Simulation summary

Q: What does HSE06 give for ScIn3S6 (scandium indium sulfide) [R3]?
A: The theoretical Eg is 2.36 eV.

Task: estimate the r²SCAN result for ordered CaIn0.5Ga0.5 [P4/mmm].
Answer: theoretical Eg 0.00 eV

Q: What does rVV10 give for Ge1 Sb1 Se3 [R-3] (+0.5% uniaxial strain along [1-100])?
A: The theoretical Eg is 0.00 eV.

Task: estimate the HSE06 result for Rb3Ce2YSe6 [C2/m].
Answer: theoretical Eg 2.95 eV

Q: What does r²SCAN give for tetragonal LiBO2?
A: The theoretical Eg is 8.14 eV.
Experiment gives LiBO2 (P21/c) an optical gap of 7.56 eV (vacuum-UV transmission cutoff).

Task: estimate the HSE06 result for HgMnBr5 [P-1].
Answer: theoretical Eg 1.08 eV

Q: What does DD-r2SCANH give for akimotoite (MgSiO3) [R-3]?
A: The theoretical Eg is 10.29 eV.
In experiments on MgSiO3 (enstatite, Pbca), the band gap is 8.8 eV (300 K, normal-incidence specular reflectance).

Q: What does r²SCAN give for RbReO4 (rubidium rhenium oxide) [I41/a]?
A: The theoretical Eg is 4.73 eV.

Task: estimate the HSE06 result for Ge1 O6 Se2 [Pa-3].
Answer: theoretical Eg 5.09 eV
As measured, Ge1 O6 Se2 (P21/c) has a band gap of 5.27 eV (powder, optical diffuse reflectance).

Q: What does HSE06 give for BiScTe3 [R3m]?
A: The theoretical Eg is 1.54 eV.

Task: estimate the HSE06 result for CsMgCl3 (cesium magnesium chloride) [P63/mmc].
Answer: theoretical Eg 6.80 eV
In the lab, it shows a band gap of 8.5 eV.

Q: What does HSE06 give for PaCl5 (protactinium chloride) [C2/c]?
A: The theoretical Eg is 3.79 eV.